formula, symmetry, system, theory, remark, result, experimental value
Y4GaSn3, Pmm2, -, r2SCAN, -, "ħω_p (intraband, unscreened) 3.29 eV; minimum principal-axis bare plasma energy ħω_p,min 2.00 eV; lowest bulk plasmon energy 13.55 eV; total solar absorptance of an opaque surface 53 %; VLT (10 nm film) 30 %; width of the photon-energy range with hyperbolic dispersion 0.00 eV", -
hexagonal Tm2In, "P6_3/mmc, hexagonal", -, r2SCAN, -, μ_In (excl. 4f moments) -0.03 μ_B, -
wurtzite GaN, P63mc, -, Tersoff (force field), -, cell volume per atom 11.4 Å^3/atom, volume = 11.52 Å³/atom (diffraction)
TiSn3O8, Immm, -, r2SCAN, -, temperature derivative of the conduction band minimum energy at 300 K without thermal expansion -0.08 meV/K; zero-point renormalization of the conduction band minimum at fixed lattice parameters -190 meV; electron–phonon renormalisation of the conduction band minimum at 300 K with fixed lattice parameters -195 meV, -
monoclinic NbCuZn11, "C2/m, monoclinic", -, r2SCAN, -, reflectance at a wavelength of 450 nm 57 %; reflectance at a wavelength of 550 nm 55 %; reflectance at a wavelength of 633 nm 50 %; reflectance at a wavelength of 650 nm 50 %, -
rhombohedral Mn4Co8Ga3Si, "R-3m, rhombohedral", -, r2SCAN, -, number of electrons in occupied 3d states per Mn atom 5.7; occupied Mn 3d band center relative to the Fermi level -2.23 eV; number of electrons in occupied 3d states per Co atom 8.0; occupied Co 3d band center relative to the Fermi level -1.75 eV; number of electrons in occupied 4s states per Ga atom 1.2; occupied Ga 4s band center relative to the Fermi level -7.56 eV, -
monoclinic SnPt2O6, "C2/m, monoclinic", strained +4.5% in shear between [001] and [010], rev-vdW-DF2, -, hole conductivity effective mass (directional harmonic mean) 2.077 m_0; E(ε) − E(0) 4.525 meV/atom; shear stress σs 2.578 GPa, -
orthorhombic PdSiS3, "Cmmm, orthorhombic", -, rev-vdW-DF2, -, magnetic moment 0.00 Bohr magnetons per atom, -
rhombohedral Fe2Ni2Ga, "R-3m, rhombohedral", -, r²SCAN+SOC, -, iron orbital moment m_orb for the [0.02 −0.02 1] spin direction 0.039 μ_B; nickel orbital moment m_orb for the [0.02 −0.02 1] spin direction 0.040 μ_B; m_orb(Fe) for M ∥ [110] 0.037 μ_B; m_orb(Ni) for M ∥ [110] 0.040 μ_B, -
B1 praseodymium monoarsenide, -, -, r²SCAN+rVV10, -, plasma energy 1.88 eV; root-mean-square Fermi velocity 6.62 ×10⁵ m/s; electrical resistivity times electron MFP 93.4 ×10⁻¹⁶ Ω m², -
tetragonal Zr3Fe2Cu, "P4/mmm, tetragonal", -, r2SCAN, -, cell volume per atom 16.8 Å^3/atom, -
Li4Bi3, P4/mmm, -, r2SCAN, -, "second-largest principal plasma energy ħω_p as a fraction of the largest 1; planar-surface αs 28 %; T_vis (daylight, 10 nm thick film) 64 %; −Re(ε)/Im(ε) at a wavelength of 633 nm 2.68; spectral reflectance at 633 nm 83 %; polarization contrast in reflectance at 633 nm 4 points", -
monoclinic C14H10Br2Cu2N4, "P2_1/c, monoclinic", -, r²SCAN+rVV10, -, avg. Bader vol. (Cu) 13.8 Å³; avg. Bader vol. (C) 10.5 Å³; avg. Bader vol. (N) 11.9 Å³; avg. Bader vol. (H) 6.5 Å³; avg. Bader vol. (Br) 37.5 Å³, -
cubic Fr2KYbCl6, "Fm-3m, cubic", -, r²SCAN+rVV10, -, cell volume per atom 33.6 Å^3/atom, -
trigonal SrRhIrO6, "P312, trigonal", -, r2SCAN, -, shear elastic modulus 40.0 GPa; Young's modulus (Y) 106 GPa; transverse contraction ratio 0.33; volumetric mass density 6.35 g/cc; bulk modulus (K) 93.4 GPa; universal anisotropy factor AU 0.82, -
orthorhombic Rb4AuH3, "Pmmm, orthorhombic", -, r2SCAN, -, r2SCAN band gap before spin-orbit correction 2.22 eV, -
alpha-sodium azanide, -, "(111) surface plane, terminated by H over H and N", r2SCAN, -, isotropic part of the surface stress tensor (positive for tension) 0.1 N/m, -
Sr2CdPBi, Cmc21, on the lattice of Ca2CdPBi, PBEsol, -, E_onset (α = 10 μm⁻¹) 1.673 eV; spectral reflectance at 589 nm 43.93 %; refractive index at 589 nm 4.548; optical constant k at λ = 589 nm 1.291; refractive index at 193 nm 1.196; optical constant k at λ = 193 nm 1.780, -
MAX-phase V2GaC (0001)/tetragonal Ba2ZrO4 (001) junction, -, -, r²SCAN+rVV10, this method failed a lab check: work of separation, ideal work of separation 1.04 J/m^2, -
pyrochlore cadmium pyrotantalate, -, -, r2SCAN, -, electron effective mass 0.36 m_0, -
tetragonal SrPd2SiP, "I4mm, tetragonal", -, HSE12, without LO-TO splitting, top zone-centre optical mode 340 1/cm, -
larnite (calcium orthosilicate), -, (10-1) surface plane, r2SCAN, -, surface energy σ 0.89 J/m^2, -
Mg3Sc4S8, C2/m, -, r2SCAN, -, "ħω_p (intraband, unscreened) 3.27 eV; minimum principal-axis bare plasma energy ħω_p,min 3.02 eV; lowest bulk plasmon energy 1.42 eV; width of the transparency window above the plasmon 0.09 eV; total solar absorptance of an opaque surface 72 %; VLT (10 nm film) 92 %", -
CsY(SeO3)Cl2, P21/c, -, r²SCAN+rVV10, -, formation enthalpy -2.29 eV per atom, -
monoclinic TaTe3, "P2_1/m, monoclinic", -, r²SCAN+rVV10, -, "CIE 1976 lightness 72; a* value 0.00; CIELAB b* (+ yellow, − blue) 3; CIE 1976 a,b chroma 3", -
orthorhombic FePt6Pd, "Pmm2, orthorhombic", -, HSE06, doubtful: it includes the strain energy of another functional's geometry, formation enthalpy -0.17 eV per atom, -
tetragonal Ba2YO3F, "P4/nmm, tetragonal", mobile holes (h⁺), r²SCAN+SOC, -, Seebeck coefficient S at T = 900 K and doping concentration 1e+18 cm⁻³ 789 uV/K; Seebeck coefficient S at T = 900 K and doping concentration 1e+19 cm⁻³ 591 uV/K; Seebeck coefficient S at T = 900 K and doping concentration 1e+20 cm⁻³ 394 uV/K; Seebeck coefficient S at T = 900 K and doping concentration 1e+21 cm⁻³ 206 uV/K, -
orthorhombic LaYAlGe, "Amm2, orthorhombic", -, r2SCAN, -, cell volume per atom 26.0 Å^3/atom, -
tetragonal DyNi4P2, "P4_2/mnm, tetragonal", -, r2SCAN, -, compression modulus 185 GPa, -
Na2In2Bi2Sb5As, Pmn21, -, phonons at Γ and the response to a field (r²SCAN), -, εs (AMSET input) 18.7; effective POP energy 12 meV, -
monoclinic ordered Hf0.75Ti0.25O2, "C2/m, monoclinic", -0.8% biaxial strain parallel to (001), HSE06, -, calculated VBM–CBM gap 4.24 eV, -
monoclinic K3(S2O7)(HSO4), "P2_1/c, monoclinic", -, r2SCAN, -, hole effective mass along [010] 18 m_0, -